GaAcF6(11-20) (space group R-3m), film 3.6 angstroms in thickness
functional: GAM
conduction band minimum below the vacuum level: 2.8 eV

Ti2LaSrO6 (space group I-42m)
functional: r²SCAN+rVV10
DOS near EF (about ±0.2 eV): 0.279 states/eV per atom

Ti2GaAl (space group Fm-3m)
functional: GGA-PBEsol
lowest ω_opt(Γ) (< 0 if imaginary): 187.9 cm^-1

In5Pt3Mg (space group C2/c)
functional: r²SCAN
DOS at EF with SOC: 0.43 per eV per atom

TiAuF6 (space group C2/m)
functional: r²SCAN+U+rVV10
magnitude of ms(Au) with SOC: 0.57 μB

SrFeSbO5 (space group C2/c)
functional: r²SCAN+U
theoretical band gap: 2.9 eV

Ti2Cd (space group I4/mmm)
functional: MS0
volume per atom: 18 A^3/atom
experiment: volume 18.36 Å³/atom (diffraction)

Tl3InAt4 (space group I4/mmm)
functional: r²SCAN shifted to the HSE06 gap+SOC
theoretical absorption threshold measured from the band-gap energy: 0.26 eV
energy at which direct absorption first reaches 10 per micrometre: 1.96 eV
optical absorption coefficient for vertical transitions at a wavelength of 589 nm: 17 per μm
ideal solar cell efficiency for a 0.5 μm thick absorber with direct absorption only: 23.6 %

CuSb (space group Fm-3m)
functional: DFT-LDA
DOS near EF (about ±0.2 eV): 0.443 states/eV per atom
⟨vF⟩: 12.42 10⁵ m/s
direction-averaged ωp: 10.01 eV
direction-averaged ρλ: 6.312 10⁻¹⁶ Ω m²

TaTiCAs (space group P-3m1)
functional: r²SCAN
absorptive part of the interband relative permittivity at 0.5 eV: 67
absorptive part of the interband relative permittivity at 0.75 eV: 54
absorptive part of the interband relative permittivity at 1 eV: 40
absorptive part of the interband relative permittivity at 1.25 eV: 31
absorptive part of the interband relative permittivity at 1.5 eV: 26
absorptive part of the interband relative permittivity at 2 eV: 19

Ba5Si2N6 (space group P2_12_12_1), N-on-Si antisite defect (NSi), 4a site at (0.19, 0.38, 0.15)
functional: r²SCAN with HSE06 band edges
(1+/1-) charge transition level above the VBM: 1.34 eV
(1+/1-) charge transition level below the CBM: 1.13 eV
(1-/3-) charge transition level above the VBM: 2.22 eV

Zn3Ni (space group I4/mmm)
functional: r²SCAN+DMFT at 600 K with a fixed double counting, paramagnetic
PM-state E_gap (DMFT): 0.0 eV
DFT+DMFT mass enhancement factor: 1.10
γ per formula unit (DMFT): 2.5 mJ/(mol K²)
largest DMFT instantaneous local moment m_inst along the spin quantisation axis: 0.85 μB
largest long-time local moment (z component, paramagnetic DMFT): 0.02 μB